monoclinic Na3Ca2NpS6 (C2/m) by r2SCAN meta-GGA -> heat of formation -1.8 eV atom⁻¹
monoclinic K2BiScSe4 (P2/m) by r2SCAN+rVV10 -> heat of formation -1.4 eV atom⁻¹
cubic Co2AgS4 (Fd-3m) by r2SCAN meta-GGA -> heat of formation -0.4 eV atom⁻¹
tetragonal YbFeIn5 (P4/mmm) by r2SCAN meta-GGA (remark: not the ground state; doubtful) -> heat of formation -0.2 eV atom⁻¹
trigonal Y3ScC2Te2 (P3m1) by optB88-vdW -> heat of formation -1.0 eV atom⁻¹
orthorhombic Y4IrGa3 (Pmm2) by r2SCAN meta-GGA -> heat of formation -0.8 eV atom⁻¹
monoclinic lithium metazirconate (Li2ZrO3) (C2/m) by r2SCAN meta-GGA -> heat of formation -2.9 eV atom⁻¹; vs measured: Li2ZrO3 (C2/c): formation enthalpy = -1777 kJ/mol (298.15 K, isoperibol solution calorimetry)
trigonal NaCu3O2 (P-3m1) by HSE06 hybrid DFT (remark: doubtful: two programs disagree under PBEsol) -> heat of formation -0.6 eV atom⁻¹
cubic LiRh2Bi (Fm-3m) by r2SCAN meta-GGA -> heat of formation -0.3 eV atom⁻¹
monoclinic BiMnBr5 (C2/c) by r2SCAN+U+rVV10 -> heat of formation -0.9 eV atom⁻¹
CaPdPtGa5 (Imm2) by r2SCAN meta-GGA -> heat of formation -0.6 eV atom⁻¹
rhombohedral GeSi2As (R-3m) by r2SCAN+D4 -> heat of formation 0.0 eV atom⁻¹
rhombohedral Na2SrPbI6 (R3) by HSE06 hybrid DFT (remark: doubtful: it includes the strain energy of another functional's geometry) -> heat of formation -1.4 eV atom⁻¹
cubic NiCu3 (Pm-3m) by r2SCAN meta-GGA -> heat of formation 0.0 eV atom⁻¹
rhombohedral W3Ti2Si2C7 (R3m) by r2SCAN-L (remark: doubtful: it includes the strain energy of another functional's geometry) -> heat of formation 0.1 eV atom⁻¹
rhombohedral Tl2BaTe2 (R-3m) by rev-vdW-DF2 -> heat of formation -0.9 eV atom⁻¹
HgZn3Se4 (R3m) by HSE06 hybrid DFT -> heat of formation -0.7 eV atom⁻¹
orthorhombic CuP3O9 (P212121) by r2SCAN meta-GGA -> heat of formation -1.9 eV atom⁻¹
monoclinic ZnCdTaN3 (Cm), (1,1) superlattice by PET-OMAD-S (machine-learned potential) -> heat of formation -0.5 eV atom⁻¹
HfVCSi (Pmn21) by HSE06 hybrid DFT (remark: doubtful: it includes the strain energy of another functional's geometry) -> heat of formation -0.4 eV atom⁻¹
monoclinic BaCuBiSe3 (P21/m) by vdW-DF3-opt1 (remark: doubtful: it includes the strain energy of another functional's geometry) -> heat of formation -0.9 eV atom⁻¹
cubic Rb2NaCmBr6 (Fm-3m) by r2SCAN+rVV10 -> heat of formation -2.0 eV atom⁻¹
orthorhombic MnPt6Zn5 (Cmmm) by r2SCAN meta-GGA -> heat of formation -0.6 eV atom⁻¹
rhombohedral LiPb2InO6 (R3) by r2SCAN meta-GGA -> heat of formation -1.4 eV atom⁻¹
BeTe0.492Se0.508 (F-43m), random alloy by r2SCAN meta-GGA -> heat of formation -0.7 eV atom⁻¹
cubic CuNi6O8 (Fm-3m) by r2SCAN meta-GGA -> heat of formation -1.0 eV atom⁻¹
orthorhombic ordered ZnTe0.25S0.25Se0.5 (P2221), (2,2) superlattice by r2SCAN meta-GGA -> heat of formation -0.8 eV atom⁻¹
monoclinic Sr2InNbO6 (P21/c) by r2SCAN meta-GGA -> heat of formation -2.9 eV atom⁻¹
NpBr3 (P63/m) by r2SCAN+rVV10 -> heat of formation -2.0 eV atom⁻¹; vs measured: formation enthalpy = -725 kJ/mol (hexagonal, 298 K)
monoclinic CaCdZnNAs (P21/m) by DFT (PBEsol) -> heat of formation -0.4 eV atom⁻¹
Y3Sc3Zn2N2 (R-3m) by r2SCAN meta-GGA -> heat of formation -1.0 eV atom⁻¹
tetragonal Ba3Ta2N5F2 (I4/mmm) by r2SCAN meta-GGA -> heat of formation -1.9 eV atom⁻¹